Computed values

* InIr2Nb2 (P4/mbm), in the Nb2Co2In lattice: BEEF-vdW density of states within about 0.2 eV of the Fermi energy 0.598 states/eV per atom
* YC (C2/m), (010) face, 3.5 Å thick film: HSE12s density of states within about 0.2 eV of the Fermi energy 0.731 states/eV per atom
* L21 SnPd2Mn: optB86b-vdW+SOC density of states within about 0.2 eV of the Fermi energy 0.485 states/eV per atom, maximum spin magnetic moment on a single atom 3.850 μ_B, largest absolute orbital contribution to an atom's magnetic moment 0.014 μ_B [lab value: ordered moment 4.23 μB (for Mn, magnetic and neutron diffraction study)]
* Hf4CoSi (I422), on the lattice of Ta4CoSi: LAK density of states within about 0.2 eV of the Fermi energy 0.768 states/eV per atom
* Pt3TeSSe4 (P3m1): LDA density of states within about 0.2 eV of the Fermi energy 0.267 states/eV per atom
* W5Mo (P4/mmm), (110) surface, 8.9 Å film: MS0 (remark: doubtful) density of states within about 0.2 eV of the Fermi energy 0.795 states/eV per atom
* Ni2PtCoSi4 (Pm), under uniaxial strain of -1% in the [100] direction: PBEsol density of states within about 0.2 eV of the Fermi energy 0.277 states/eV per atom, axial stress under uniaxial loading (tensile positive) -2.168 GPa
* ScPdAg (I4mm): PBEsol density of states within about 0.2 eV of the Fermi energy 0.614 states/eV per atom, Fermi velocity averaged over the Fermi surface 4.152 10⁵ m/s, polycrystalline shear modulus in the Voigt-Reuss-Hill approximation 37.12 GPa, Young's modulus E in the Hill approximation 100.9 GPa, elastic stiffness coefficient c11 139.4 GPa, elastic stiffness coefficient c12 122.3 GPa
* Te (Pm-3m): MS-PBEl density of states within about 0.2 eV of the Fermi energy 0.548 states/eV per atom, Fermi velocity averaged over the Fermi surface 16.16 10⁵ m/s, free-carrier plasma energy averaged over all directions 11.01 eV, orientation-averaged ρλ product 6.560 10⁻¹⁶ Ω m²
* Cu2Co (P-6m2), (11-20) face, 3.7 Å thick film: HSEsol density of states within about 0.2 eV of the Fermi energy 0.221 states/eV per atom, maximum spin magnetic moment on a single atom 2.181 μ_B
* CoPt4Mo3 (Cmm2), in the Mo3Ru4Co lattice: r2SCAN+rVV10 density of states within about 0.2 eV of the Fermi energy 0.837 states/eV per atom
* BaPd2Ge (R-3m): BEEF-vdW density of states within about 0.2 eV of the Fermi energy 0.636 states/eV per atom